{"formula": "K3LuV2O8 (P-3m1, 14 atoms per cell, 293 K, diffraction)", "source": "measured", "volume of the conventional unit cell [Å³]": 225}
{"formula": "GeO2 (P42/mnm, Z = 2, diffraction)", "source": "measured", "volume of the conventional unit cell [Å³]": 55}
{"formula": "H10C6N4O (P-1, 42 atoms per cell, 123 K, diffraction)", "source": "measured", "volume of the conventional unit cell [Å³]": 434}
{"formula": "La2Pd2Mg (Mo2FeB2 type, P4/mbm, 10 atoms per cell)", "source": "measured", "volume of the conventional unit cell [Å³]": 249}
{"formula": "ZrAs2 (orthorhombic Pnma, Pnma, 12 atoms per cell, Pnma setting, powder X-ray diffraction)", "source": "measured", "volume of the conventional unit cell [Å³]": 227}
{"formula": "NaAlSiO4 (low nepheline, hexagonal, P63, 56 atoms per cell)", "source": "measured", "volume of the conventional unit cell [Å³]": 719}
{"formula": "InSb (zincblende, F-43m, Z = 4, single crystal, 300 K)", "source": "measured", "volume of the conventional unit cell [Å³]": 270}
{"formula": "KB5O8 (Pbca, 112 atoms per cell, diffraction)", "source": "measured", "volume of the conventional unit cell [Å³]": 1280}